Task: estimate the PBEsol result for SrSn3S4 (R-3m).
Answer: VRH shear modulus G 31.89 GPa, Hill Young's modulus EH 81.11 GPa, C11 98.53 GPa, C12 32.06 GPa, C13 46.22 GPa and C33 86.37 GPa

Task: estimate the WC result for intermetallic ScRuCoIn (F4̄3m, no. 216).
Answer: DOS near EF (about ±0.2 eV) 1.183 states/eV per atom and Fermi velocity averaged over the Fermi surface 2.417 10⁵ m/s

Q: What does HSE06+D3 give for Cd₃As₂S₈ (P4̄n2, no. 118)?
A: The calculated minimum direct band gap is 3.13 eV, the calculated SOC-corrected band gap is 3.13 eV, the D_calc is 3.85 g cm⁻³ and the decomposition energy ΔEd (compound minus competing phases) is 88 meV/atom.

Task: estimate the r²SCAN result for YCm₃(PO₄)₄ (Cm, no. 8).
Answer: net magnetic moment 7 μB per formula unit and volume magnetization μ0M 0.27 T

Q: What does PBEsol give for MgZn₅Se₂Te₄ (P3m1, no. 156) (ε_biax = +2.4% in the (0001) plane, all other strains zero)?
A: The harmonic mean of the directional hole effective masses is 0.264 m0, the energy relative to the unstrained structure is 10.26 meV/atom and the ⟨σ∥⟩ (tension positive) is 2.530 GPa.

Task: estimate the r²SCAN result for a neutral vacant Cd site in MgCdSi₂P₄ (I4̄, no. 82) (Cd-rich regime).
Answer: unrelaxed defect formation energy 3.57 eV and change in net magnetisation 2 μ_B

Q: What does r²SCAN give for Ba₂V₂Te₂O₁₁ (P2₁/m, no. 11)?
A: The me* is 14.00 m0.

Task: estimate the r²SCAN result for Li₂AcBS₄ (I4̄2m, no. 121).
Answer: relative permittivity εr (electronic contribution, averaged over directions) 5.242, orientationally averaged refractive index in the long-wavelength limit 2.289 and birefringence n∥ − n⊥ relative to the optic axis 0.046

Task: estimate the r2SCAN with HSE06 band edges result for Zr vacancy in ZrGeO4 (I41/a) (remark: further charges may be stable).
Answer: transition level ε(+3/+1) measured from the VBM 1.04 eV, transition level ε(+3/+1) measured down from the CBM 4.74 eV, transition level ε(+1/0) measured from the VBM 1.32 eV, transition level ε(+1/0) measured down from the CBM 4.46 eV, transition level ε(0/-4) measured from the VBM 1.85 eV and transition level ε(0/-4) measured down from the CBM 3.93 eV

Task: estimate the PBEsol result for cesium lead hafnium selenide (Cs₂PbHfSe₄) (P2/m, no. 10) (remark: doubtful).
Answer: static relative permittivity 31.2

Task: estimate the PBEsol result for intermetallic Rh₂Cu₇ (P3̄1m, no. 162).
Answer: average volume per atom 11.9 A^3/atom

Q: What does r²SCAN give for intermetallic YRhAu₂ (P4/mmm, no. 123)?
A: The unscreened Drude ħω_p is 3.51 eV, the lowest principal unscreened plasma frequency is 3.03 eV, the ħω of the lowest plasmon is 11.56 eV, the plasmonic quality factor −ε1/ε2 at 633 nm is 0.10, the solar absorptance of an opaque sample is 42 % and the VLT (10 nm film) is 18 %.

Task: estimate the r²SCAN result for CuPt-ordered GaAlAs₂.
Answer: thermal-expansion term (dE_g/dT)_TE at 300 K -0.09 meV/K, zero-point lattice expansion (ZPLE) contribution to the band gap ZPR -27 meV and band gap shift at 300 K due to zero-point and thermal lattice expansion -40 meV

Task: estimate the HSE06 result for lithium gallium sulfide (LiGaS₂) (Pna2₁, no. 33).
Answer: calculated VBM–CBM gap 4.25 eV
As measured, it has a band gap of 4.15 eV.

Q: What does r²SCAN give for Sr₂Pd₄Sb₃As (P4̄m2, no. 115)?
A: The principal EFG component Vzz at the Sr site is 0.51 ×10²¹ V/m², the strontium electric field gradient (EFG) asymmetry parameter is 0.93, the unsigned quadrupole coupling constant (QCC) of Sr is 3.76 MHz, the highest Sr NQR frequency is 0.580 MHz, the principal EFG component Vzz at the As site is -12.4 ×10²¹ V/m² and the arsenic electric field gradient (EFG) asymmetry parameter is 0.00.

Q: What does r²SCAN give for diamond-cubic Ge (Fd-3m)?
A: The elastic stiffness constant C11 is 126 GPa, the elastic stiffness constant C12 is 44.1 GPa and the elastic stiffness constant C44 is 67.3 GPa.
In the lab, it shows a C11 of 129 GPa (cubic, single crystal, 298 K), a C12 of 48.3 GPa (diamond, 300 K) and a C44 of 66.66 GPa (single crystal, 298 K).

Task: estimate the r²SCAN result for radium indium oxide (Ra₃In₄O₉) (R3̄m, no. 166).
Answer: K0 119 GPa

Task: estimate the r2SCAN+rVV10 with HSE06 band edges result for Te on the Ga site in Ga₂TeS₂ (Cc, no. 9) (on the 4a site, fractional coordinates 0, 0.07, 0).
Answer: emission linewidth at 300 K for electron capture by the 0 charge state 0.36 eV

Task: estimate the r²SCAN result for vanadium chromium cobalt boride (V₃CrCoB₄) (Cm, no. 8) (remark: the magnetic order is undecided).
Answer: maximum atomic magnetic moment μ_max 0.40 μ_B, volume magnetization μ0M 0.00 T, Fermi-level spin polarization magnitude 0.00 % and energy change from FM to the most stable non-FM ordering -0.5 meV per magnetic atom

Task: estimate the r2SCAN+U+rVV10 shifted to the HSE06 gap result for Tl2MnSnI6 (R3).
Answer: n(E ⊥ c) at 589 nm 2.68 and refractive index n in the crystallographic c direction at λ = 589 nm 2.60

Task: estimate the r²SCAN result for intermetallic Ag₂Ga₆Al (P6̄m2, no. 187).
Answer: Im ε_inter at ħω = 3 eV 4.0 and Im ε_inter at ħω = 5 eV 1.7

Task: estimate the r2SCAN+rVV10 result for C₁₀H₈Cl₂N₈Zn (Cc, no. 9).
Answer: enthalpy of formation -0.17 eV atom⁻¹

Task: estimate the r2SCAN+rVV10 result for lead scandium indium bromide (Pb₂ScInBr₈) (P2/m, no. 10).
Answer: ΔE(VB1–VB2) 1.25 eV

Task: estimate the MEAM (force field) result for PdCu4 (P42/m).
Answer: average volume per atom 12.0 A^3/atom
Measurements on it find a volume of 12.44 Å³/atom (diffraction).

Task: estimate the r2SCAN + SOC result for intermetallic Hf₂NbFe (P4/mmm, no. 123).
Answer: μ_orb of Fe (spins ∥ c) 0.019 μ_B

Task: estimate the r²SCAN result for indium gallium aluminum antimonide (InGaAl₂Sb₄) (I4̄, no. 82) (remark: doubtful).
Answer: κl,avg (300 K) 19.41 W/(m K), phonon thermal conductivity along the c-axis at 300 K 18.33 W/(m K) and orientation-averaged phonon thermal conductivity at 300 K for isotopically pure material 19.63 W/(m K)

Task: estimate the r2SCAN+rVV10 result for bismuth molybdenum sulfide (BiMoS₃) (Pma2, no. 28).
Answer: D_calc 6.19 g cm⁻³, decomposition energy ΔEd (compound minus competing phases) 79 meV/atom, cohesive energy of the solid 4.22 eV atom⁻¹ and Fermi-level density of states 0.20 per eV per atom

Q: What does r2SCAN+rVV10 give for Sr₅Te₄Se (I4/mmm, no. 139) (at a temperature of 600 K)?
A: The median mean free path (MFP) of heat-conducting phonons is 14 nm, the median vg of heat-carrying phonons is 1.8 km/s and the median relaxation time of heat-carrying phonons is 7.2 ps.

Q: What does r²SCAN give for sodium indium hafnium fluoride (NaInHfF₆) (P3̄1c, no. 163)?
A: The average volume per atom is 18.4 A^3/atom.

Q: What does G0W0 from r2SCAN, without spin-orbit coupling give for LiSiB (P6₃mc, no. 186) (light: 638, lifetime: 1, gap: G0W0, bands: semilocal)?
A: The calculated bandgap of the PV cell absorber is 1.36 eV.

Task: estimate the r2SCAN+U+rVV10 result for sodium nickel aluminum chloride (NaNiAl₃Cl₁₂) (P2₁/c, no. 14).
Answer: mean Bader basin volume V_Bader of Na 10.0 Å^3, mean Bader basin volume V_Bader of Ni 10.2 Å^3, mean Bader basin volume V_Bader of Al 4.5 Å^3 and mean Bader basin volume V_Bader of Cl 33.5 Å^3

Q: What does r2SCAN+rVV10 give for hafnium tin oxide (Hf₂SnO₆) (P3̄m1, no. 164)?
A: The D_calc is 8.65 g cm⁻³, the decomposition energy ΔEd (compound minus competing phases) is 263 meV/atom and the cohesive energy of the solid is 6.73 eV atom⁻¹.